{"compound": "Sr₂NpO₄", "space_group": "Pbam, #55", "method": "HSE", "theoretical least direct gap [eV]": 3.21}
{"compound": "RbPbIO6", "space_group": "P6322", "method": "GW (G₀W₀@r²SCAN)", "theoretical least direct gap [eV]": 3.87, "quasiparticle weight at valence top": 0.74, "quasiparticle weight at conduction bottom": 0.80, "theoretical band gap with spin-orbit coupling [eV]": 3.75, "theoretical least direct gap with spin-orbit coupling [eV]": 3.88}
{"compound": "Sr2PoO4", "space_group": "Pbam", "method": "HSE", "theoretical least direct gap [eV]": 2.89, "theoretical band gap with spin-orbit coupling [eV]": 1.78, "theoretical least direct gap with spin-orbit coupling [eV]": 2.47}
{"compound": "CuAt", "space_group": "F-43m, #216", "method": "HSE06+D3", "theoretical least direct gap [eV]": 1.36, "theoretical band gap with spin-orbit coupling [eV]": 0.58, "density [g/cm³]": 7.75, "energy above competing phases [meV/atom]": 39}
{"compound": "Tl2Hg3S4", "space_group": "C2/c", "method": "HSE", "theoretical least direct gap [eV]": 2.38, "theoretical band gap with spin-orbit coupling [eV]": 2.23, "theoretical least direct gap with spin-orbit coupling [eV]": 2.25, "observed": "optical gap = 2.05 eV (at an unstated temperature)"}
{"compound": "NdCuO₃", "space_group": "C2/m, #12", "method": "HSE", "remark": "4f levels left out", "theoretical least direct gap [eV]": 2.70}
{"compound": "BaSrZnN₂", "space_group": "I4mm, #107", "method": "HSE", "theoretical least direct gap [eV]": 1.58, "theoretical band gap with spin-orbit coupling [eV]": 1.49}
{"compound": "NASICON-type silver titanium phosphate", "method": "HSE", "theoretical least direct gap [eV]": 3.76, "theoretical band gap with spin-orbit coupling [eV]": 3.65}
{"compound": "LaIrO₅", "space_group": "P-1, #2", "method": "HSE", "theoretical least direct gap [eV]": 1.18}
{"compound": "KNa₃Au₂Bi₂", "space_group": "Pm, #6", "method": "HSE", "theoretical least direct gap [eV]": 0.95, "theoretical band gap with spin-orbit coupling [eV]": 0.45, "theoretical least direct gap with spin-orbit coupling [eV]": 0.71}
{"compound": "RaSrMgWO6", "space_group": "F-43m", "method": "HSE", "theoretical least direct gap [eV]": 4.39, "theoretical band gap with spin-orbit coupling [eV]": 4.33, "theoretical least direct gap with spin-orbit coupling [eV]": 4.38}
{"compound": "Eu₃U₂O₁₀", "space_group": "C2/m, #12", "method": "HSE", "theoretical least direct gap [eV]": 1.66}
{"compound": "InAlP₂", "space_group": "I-42d, #122", "method": "HSE", "theoretical least direct gap [eV]": 2.35, "theoretical band gap with spin-orbit coupling [eV]": 2.33, "observed": "Al0.5In0.5P (alloy, F-43m): smallest direct gap = 2.61 eV (film, 6e+17 carriers per cm³, p-type cladding layer in laser structure, photoreflectance); In0.5Al0.5P (zincblende random alloy, F-43m): smallest direct gap = 2.6 eV (film, low-temperature optical absorption)"}
{"compound": "NaGaSbH", "space_group": "P3m1, #156", "method": "r²SCAN", "theoretical least direct gap [eV]": 1.50, "theoretical band gap with spin-orbit coupling [eV]": 1.01}
{"compound": "Na2VSiO4(CO3)", "space_group": "P21/m", "method": "r²SCAN+U", "theoretical least direct gap [eV]": 1.37}
{"compound": "Mn₂Ga₄O₉", "space_group": "C2/c, #15", "method": "HSE", "theoretical least direct gap [eV]": 2.86}
{"compound": "titanium dioxide", "space_group": "P2₁/c, #14", "method": "HSE", "theoretical least direct gap [eV]": 3.92, "observed": "TiO2 (anatase, I41/amd): smallest direct gap = 3.98 eV (experiment quoted from earlier work)"}
{"compound": "NaGe3P3", "space_group": "Pmc21", "method": "HSEsol", "theoretical least direct gap [eV]": 2.05}
{"compound": "ammonium hexachloropalladate", "space_group": "P2₁/c, #14", "method": "HSE", "theoretical least direct gap [eV]": 2.20, "theoretical band gap with spin-orbit coupling [eV]": 2.19}
{"compound": "PtCrNbO₆", "space_group": "P312, #149", "method": "HSE", "theoretical least direct gap [eV]": 2.68}
{"compound": "Cd₂Pd₃O₈", "space_group": "R-3m, #166", "method": "HSE", "theoretical least direct gap [eV]": 2.74, "theoretical band gap with spin-orbit coupling [eV]": 2.56}
{"compound": "RbKCdO₂", "space_group": "I4mm, #107", "method": "HSE", "theoretical least direct gap [eV]": 3.04, "theoretical band gap with spin-orbit coupling [eV]": 3.01}
{"compound": "barium arsenate", "space_group": "R-3m, #166", "method": "HSE", "theoretical least direct gap [eV]": 6.57, "theoretical band gap with spin-orbit coupling [eV]": 6.35}
{"compound": "Na₆ZnSi₂", "space_group": "C2/m, #12", "method": "HSE", "theoretical least direct gap [eV]": 0.42, "theoretical band gap with spin-orbit coupling [eV]": 0.26}